Computed values

With PBE0@PBE, we obtain for SrPbCl4 (R-3m) a calculated minimum direct band gap of 5.990 eV. Calculations on tetragonal Hg₂CsCl₃ (P4/mmm) with HSE06 yield an average volume per atom of 37.1 Å^3/atom. With HSE06, we obtain for Sn substituting for As (site 4 of 4) in InAl3As4 (R3m) (25% Sn) (remark: doubtful) a cell spin magnetic moment of 0.000 μ_B and a maximum atom-resolved spin moment of 0.000 μ_B. Calculations on tetragonal AgTmTe₂ with r2SCAN+rVV10 yield a formation energy of -1.04 eV atom⁻¹. With EAM (force field), we obtain for tetragonal W₂Ta (I4/mmm) a lowest zone-centre optic mode frequency (negative when imaginary) of 145.0 cm⁻¹. With HSEsol, we obtain for tetragonal PdHgCs₂I₆ (I4/mmm) a calculated energy gap of 1.76 eV. Calculations on tetragonal Cd₂SSe (P4̄m2) with AM05 yield an average volume per atom of 26.6 Å^3/atom. Calculations on RbCu3O2 (C2/c) with HSE06 yield a calculated minimum vertical gap between the valence and conduction bands of 2.77 eV. Calculations on Se3Br2 (C2/m) with r2SCAN+D4 yield a calculated density of 3.76 g cm⁻³ and an energy above the convex hull of competing phases of 108 meV per atom. Calculations on orthorhombic CsAs (C222₁) with r2SCAN yield a calculated energy gap of 0.87 eV. With PBEsol on HSE06 bands with spin–orbit coupling, we obtain for ZnSiN2 (P3m1) (+2% biaxial strain in the (0001) plane) an isotropically averaged electron mobility μe at 300 K of 434.8 cm² V⁻¹ s⁻¹, an average electron mobility in the strained plane at 300 K of 474.1 cm² V⁻¹ s⁻¹, a μe,⊥(300 K) along the strain-plane normal of 356.1 cm² V⁻¹ s⁻¹, a direction-averaged hole drift mobility at 300 K of 27.73 cm² V⁻¹ s⁻¹, an average hole mobility in the strained plane at 300 K of 35.60 cm² V⁻¹ s⁻¹ and an out-of-plane hole mobility at 300 K (normal to the strain plane) of 11.98 cm² V⁻¹ s⁻¹. Calculations on tetragonal Ag₂Te (P4/nmm) (spin-paired calculation) with HSE06 yield an average volume per atom of 30.2 Å^3/atom. As measured, Ag2Te (P21/c) has a volume of 22.61 Å³/atom (diffraction). Calculations on TiS (P63/mmc) with PBEsol with the coupling to phonons yield a Sommerfeld constant γ of 5.43 mJ/(mol K²). With PBEsol, we obtain for zinc-blende CdSe (F4̄3m) a Poisson's ratio from the Hill-averaged bulk and shear moduli of 0.365, a longitudinal sound speed in the polycrystalline material of 3.610 km/s, a transverse elastic wave velocity in the polycrystal of 1.667 km/s and a θD^el of 183.6 K. As measured, CdSe (P63mc) has a Poisson's ratio of 0.37, a longitudinal speed of sound of 3.86 km/s (single crystal, 300 K, piezoelectrically active mode), a transverse speed of sound of 1.54 km/s (300 K) and a Debye temperature of 181.7 K (at 0 K). Calculations on monoclinic MnSbO₃ (C2/c) with PBE yield a largest atom-resolved magnetic moment of 3.44 μ_B, a Js of 0.72 T, a magnitude of the spin polarization at the Fermi level of 100 % and a lowest energy among non-FM spin configurations, referenced to FM of 12 meV per magnetic atom. Calculations on rhombohedral LuBSe₃ (R3̄c) with LDA (remark: doubtful) yield an average electron effective mass of 0.51 m_e. Calculations on the (0001) surface of beta-Si3N4 (P63/m) (4.4 Å film) with CHGNet 0.3.0 (machine-learned potential) yield a γ_surf of 2.26 J m⁻². Experiment gives Si3N4 (phase not stated) a mean surface energy of 1.8 J/m² (clean powder). Calculations on KTiAs (P4/nmm) with r2SCAN+rVV10 yield an average volume per atom of 24.9 Å^3/atom. With r2SCAN, we obtain for rhombohedral SrNa₄P₂ (R3̄m) a calculated density of 2.41 g cm⁻³, an energy above the convex hull of competing phases of 41 meV per atom and a cohesive energy per atom of 2.49 eV atom⁻¹. Calculations on Co4N (Pm-3m) (spins alternating (111) planes) with PBEsol yield an average DOS within approximately ±0.4 eV of the Fermi level of 1.681 states/eV per atom and a maximum atom-resolved spin moment of 1.818 μ_B. As measured, Co4N (Pm-3m) has an ordered moment of 1.75 μB (film, for Co, 17 K, polarised neutron reflectivity at 0.5 T). Calculations on KNdGeS4 (P21) with r2SCAN (remark: 4f moments left out) yield a magnetization M of 0.00 Bohr magnetons per atom. With an independent-particle absorption spectrum (r2SCAN, shifted to HSE06's gap), we obtain for orthorhombic Sn₃GeTeS₃ (Pmn2₁) (remark: by direct transitions alone, 0.33 eV above the indirect gap) an absorption onset (α = 1 μm⁻¹) of 1.39 eV. Calculations on monoclinic Sn₂InSbO₈ (C2/m) (gap: HSE06, wavelength: 589, thickness: 500) with r2SCAN with independent particles and HSE06's gap yield a variation of the optical absorption onset with polarisation of 0.71 eV, an optical absorption coefficient α at 589 nm of 0.00 per μm, a maximum theoretical power conversion efficiency (PCE) of a solar absorber layer 500 nm thick of 1.2 %, a high-frequency dielectric constant ε∞ in the independent-particle approximation of 3.78 and an Abbe number (νd) of 28.7. Calculations on GePoO4 (I41/a) with HSE06 yield a calculated energy gap of 4.39 eV.